Simulation summary

- C10H6N2O6Re2 (P21/m, No. 11): r²SCAN+rVV10 electron m* (∥ c) 2.5 m₀
- NaSmTe2 (R-3m): HSE06 hybrid DFT high-frequency dielectric constant ε_∞ 6.61, refractive index n 2.57, birefringence 0.328, normal-incidence reflectivity from ε_∞ 0.194, electronic part of the polarisability (α_el) 20.0 Å³ per formula unit
- rhombohedral CaPdF6 (01-12) deposited on hexagonal WS2 (0001): r²SCAN+rVV10 with HSE06 band edges valence band offset (CaPdF6 relative to WS2) -3.79 eV, conduction band offset (CaPdF6 relative to WS2) -0.86 eV
- Sr2MgCrN4 (Pmmn, No. 59): r2SCAN meta-GGA rate of change of the band gap with pressure 8.0 meV/GPa, calculated change in band gap per unit volumetric strain -0.81 eV, calculated dE_g^dir/d ln V -0.85 eV, hydrostatic bulk modulus 101 GPa
- Tl2MnGaO6 (P1, No. 1): HSE06 hybrid DFT calculated band gap 1.25 eV
- Nb4GaGeC2 (P-6m2, No. 187): r2SCAN meta-GGA bulk modulus B_0 195 GPa
- WAl12 (Im-3, No. 204): Eliashberg theory (on r²SCAN's linear response, with PBEsol's spin-orbit correction) r2SCAN electronic specific heat coefficient γ, including any spin-orbit correction 10.44 mJ/(mol K²), r2SCAN superconducting critical temperature from the anisotropic Eliashberg equations with any spin–orbit coupling (SOC) correction applied 0.0 K, EPC constant λ 0.31, T_c from the isotropic Eliashberg equations using r2SCAN with any SOC correction applied 0.0 K, r2SCAN λ⟨ω²⟩ with spin-orbit correction where applied 268 meV², electron-phonon-coupling-weighted log-average phonon energy 25.3 meV
- HfPd6Cu5 (Cmmm, No. 65): r2SCAN meta-GGA calculated energy gap including spin-orbit interaction 0.00 eV
- Ca2MgO3 (P-3m1, No. 164): r2SCAN meta-GGA bulk modulus B_0 129 GPa
- Na7Mg8Au7HfSn3Sb2O28 (P1), ion: Mn2+: a hybrid's calculation of manganese's light (HSE06 ΔSCF on r²SCAN+U's structure, scaled to measurement) Mn²⁺ emission energy 1.62 eV
- BaSi2 (P6/mmm, No. 191): r2SCAN meta-GGA ħω_p 5.32 eV, root-mean-square Fermi velocity 6.57 ×10⁵ m/s, resistivity–mean free path product (ρλ) 12.3 ×10⁻¹⁶ Ω m², smallest principal plasma frequency 2.96 eV, largest intraband plasma frequency 6.16 eV, resistivity × MFP along the best axis 9.27 ×10⁻¹⁶ Ω m²
- Ba2Zn4InGe3 (P-4m2): r2SCAN meta-GGA electric field gradient V_zz at Ba 4.72 ×10²¹ V/m², barium electric field gradient (EFG) asymmetry parameter 0.58, magnitude of C_Q(Ba) 26.9 MHz, frequency of the uppermost Ba NQR line 14.2 MHz, electric field gradient V_zz at In -17.7 ×10²¹ V/m², indium electric field gradient (EFG) asymmetry parameter 0.00